Computed values

| Crystal | Space group | Method | Remark | E_form [eV per atom] | experiment |
|---|---|---|---|---|---|
| Pd₆La₆P₁₇ | I-43m, No. 217 | DFT-r2SCAN | - | -1.05 | - |
| In2GaBSb4 | I-42m | AM05 | doubtful: it includes the strain energy of another functional's geometry | 0.12 | - |
| CoCuSe₆ | P-1, No. 2 | DFT-r2SCAN | - | -0.10 | - |
| half-Heusler NiTiSb | - | HSE06+D3 | - | -0.67 | - |
| C₈H₁₄N₄O₄S₂Zn | C2/c, No. 15 | r²SCAN+rVV10 | - | -0.42 | - |
| Cu₄SrP₂ | R-3m, No. 166 | r²SCAN+SOC | - | -0.47 | - |
| Co2PtS3 | P42/mmc | r²SCAN+rVV10 | - | -0.48 | - |
| AgCu₃Ba₂O₄ | C2/m, No. 12 | DFT-HSE06 | - | -1.35 | - |
| RuFe₃Y₂ | R-3m, No. 166 | DFT-PBEsol | - | -0.13 | - |
| SnFe₅ | C2/m, No. 12 | DFT-r2SCAN | - | 0.04 | - |
| Li₂CsBr₃ | Immm, No. 71 | r²SCAN+rVV10 | - | -1.84 | - |
| cobalt disilicide (CoSi₂) | C2/m, No. 12 | OFR2 | - | -0.33 | CoSi2 (Fm-3m): formation enthalpy = -24.6 kcal/mol (298 K) |
| hafnium tungstate (HfW₂O₈) | C2/c, No. 15 | DFT-r2SCAN | - | -2.68 | - |
| HgCd₂Mg₂SeTe₄ | Cm, No. 8 | DFT (LDA) | doubtful: it includes the strain energy of another functional's geometry | -0.52 | - |
| CaTl₃K₃I₈ | R-3m, No. 166 | r²SCAN+rVV10 | - | -1.32 | - |
| Ta5NbMo4 | P4/mmm | DFT-r2SCAN | - | -0.16 | - |
| Al₂Nb₃ | P4/mbm, No. 127 | DFT-HSE06 | doubtful: it includes the strain energy of another functional's geometry | -0.38 | - |
| InLa₂BaN | P4/mmm, No. 123 | BLYP | doubtful: it includes the strain energy of another functional's geometry | -0.79 | - |
| Mn4Co8Ga3Si | R-3m | DFT-r2SCAN | - | -0.29 | - |
| VTa₂ZrSi₂ | Cm, No. 8 | r²SCAN+SOC | - | -0.54 | - |
| Heusler GaTiCo₂ | - | PET-OMATPES (a learned potential that was trained on r²SCAN), at its own relaxed structure and not DFT's | - | -0.51 | formation enthalpy = -217 kJ/mol (at 298 K, by direct synthesis calorimetry) |
| BeSiPON3 | P21/m | DFT-r2SCAN | - | -1.45 | - |
| Sr₂Li₂Ge₃ | Cmcm, No. 63 | r²SCAN+rVV10 | - | -0.59 | - |
| AlPrSi₂ | P-3m1, No. 164 | DFT-r2SCAN | - | -0.52 | - |